[DFT (PBEsol)] LaSeF in P6_3/mmc, (0001) plane strained biaxially by -1% (remark: without LO-TO splitting): maximum zone-center phonon frequency (no LO-TO splitting) = 326 cm⁻¹
[DFT (r2SCAN)] brucite (Mg(OH)2) (remark: without LO-TO splitting): maximum zone-center phonon frequency (no LO-TO splitting) = 3839 cm⁻¹; vs measured: highest zone-centre phonon = 3650 cm⁻¹ (layered 1T brucite type, Raman spectroscopy)
[SevenNet-0 (machine-learned potential)] CaV3O8 in P21/m (remark: without LO-TO splitting): maximum zone-center phonon frequency (no LO-TO splitting) = 926 cm⁻¹
[hybrid DFT (HSE06)] RbMg4Sb3 in P4/mmm, at 2 GPa (remark: without LO-TO splitting): maximum zone-center phonon frequency (no LO-TO splitting) = 290 cm⁻¹
[DFT (r2SCAN)] YScCO in P6_3mc (remark: without LO-TO splitting): maximum zone-center phonon frequency (no LO-TO splitting) = 645 cm⁻¹
[PET-OMAD-S (machine-learned potential)] Zr4BN3 in Pm-3m (remark: without LO-TO splitting): maximum zone-center phonon frequency (no LO-TO splitting) = 596 cm⁻¹
[r2SCAN+U] Cs3Mo4O4(PO4)3 in P1 (remark: without LO-TO splitting): maximum zone-center phonon frequency (no LO-TO splitting) = 1064 cm⁻¹
[GFN1-xTB (tight binding)] B3N2P in Imm2, (100) plane strained biaxially by +3.6%, remaining dimensions unchanged (remark: without LO-TO splitting): maximum zone-center phonon frequency (no LO-TO splitting) = 902 cm⁻¹
[DFT (r2SCAN)] InGa3P2Sb2 in R3m, shear strain of +3% between the [11-20] and [1-100] directions (remark: without LO-TO splitting): maximum zone-center phonon frequency (no LO-TO splitting) = 356 cm⁻¹
[DFT (PBEsol)] ZrTa2Mo6 in P-31m (remark: without LO-TO splitting): maximum zone-center phonon frequency (no LO-TO splitting) = 229 cm⁻¹
[r2SCAN+rVV10] MgAl2TeSe3 in P1 (remark: without LO-TO splitting): maximum zone-center phonon frequency (no LO-TO splitting) = 371 cm⁻¹
[DFT (r2SCAN)] MgCd2HgSe4 in I-42m (remark: without LO-TO splitting): maximum zone-center phonon frequency (no LO-TO splitting) = 282 cm⁻¹
[DFT (r2SCAN)] Cu2GaBS4 in I-4 (remark: without LO-TO splitting): maximum zone-center phonon frequency (no LO-TO splitting) = 599 cm⁻¹
[DFT (r2SCAN)] CuPt-ordered In2PAs (remark: without LO-TO splitting): maximum zone-center phonon frequency (no LO-TO splitting) = 305 cm⁻¹
[hybrid DFT (HSE06)] TaNiGa in F-43m (remark: without LO-TO splitting): maximum zone-center phonon frequency (no LO-TO splitting) = 275 cm⁻¹
[SevenNet-l3i5 (machine-learned potential)] BaCrNiAs2 in I-4m2, at 8 GPa (remark: doubtful: it relaxed to a cell whose proportions differ from the given one's by over 8%; without LO-TO splitting): maximum zone-center phonon frequency (no LO-TO splitting) = 249 cm⁻¹
[DFT (r2SCAN)] Be5Se2Te3 in I-4m2 (remark: without LO-TO splitting): maximum zone-center phonon frequency (no LO-TO splitting) = 561 cm⁻¹
[PET-OMat-S (machine-learned potential)] InAl3AsBi3 in Amm2, constrained to the InAl3AsSb3 lattice (remark: without LO-TO splitting): maximum zone-center phonon frequency (no LO-TO splitting) = 336 cm⁻¹
[MACE-MPA-0 (machine-learned potential)] TlTeS in P1 (remark: without LO-TO splitting): maximum zone-center phonon frequency (no LO-TO splitting) = 295 cm⁻¹
[PET-OMat-S (machine-learned potential)] HfAuCu4 in F-43m (remark: without LO-TO splitting): maximum zone-center phonon frequency (no LO-TO splitting) = 335 cm⁻¹
[DFT (r2SCAN)] InGa2AlP4 in P3m1 (remark: without LO-TO splitting): maximum zone-center phonon frequency (no LO-TO splitting) = 449 cm⁻¹
[DFT (PBEsol)] Ca2Cu2Zn in Immm (remark: without LO-TO splitting): maximum zone-center phonon frequency (no LO-TO splitting) = 208 cm⁻¹
[DFT (r2SCAN)] Si2O3 in P21/c (remark: without LO-TO splitting): maximum zone-center phonon frequency (no LO-TO splitting) = 990 cm⁻¹
[r2SCAN+rVV10] Cs2Hg3I8 in Cm (remark: without LO-TO splitting): maximum zone-center phonon frequency (no LO-TO splitting) = 158 cm⁻¹
[DFT (PBEsol)] ZrRhAs in P-62m (remark: without LO-TO splitting): maximum zone-center phonon frequency (no LO-TO splitting) = 260 cm⁻¹
[hybrid DFT (HSE06)] Na2TlInBr4 in P2/m, -1.5% axial strain in the [100] direction (remark: without LO-TO splitting): maximum zone-center phonon frequency (no LO-TO splitting) = 145 cm⁻¹
[SevenNet-0 (machine-learned potential)] MgTaAg6 in P4/mmm (remark: without LO-TO splitting): maximum zone-center phonon frequency (no LO-TO splitting) = 210 cm⁻¹
[DFT (r2SCAN)] NaCuO2 in C2/m (remark: without LO-TO splitting): maximum zone-center phonon frequency (no LO-TO splitting) = 675 cm⁻¹
[r2SCAN+U] FeTi2SbO8 in C2/m (remark: without LO-TO splitting): maximum zone-center phonon frequency (no LO-TO splitting) = 797 cm⁻¹
[EAM (force field)] Ta4NiCo in I422, under uniaxial strain of +1.5% in the [001] direction, other dimensions fixed (remark: without LO-TO splitting): maximum zone-center phonon frequency (no LO-TO splitting) = 288 cm⁻¹
[PET-MAD-S 1.6 (machine-learned potential)] LiTePSe in R3m (remark: without LO-TO splitting): maximum zone-center phonon frequency (no LO-TO splitting) = 367 cm⁻¹
[DFT (r2SCAN)] Pb3CdSnS5 in R3m, -1% axial strain in the [0001] direction (remark: without LO-TO splitting): maximum zone-center phonon frequency (no LO-TO splitting) = 247 cm⁻¹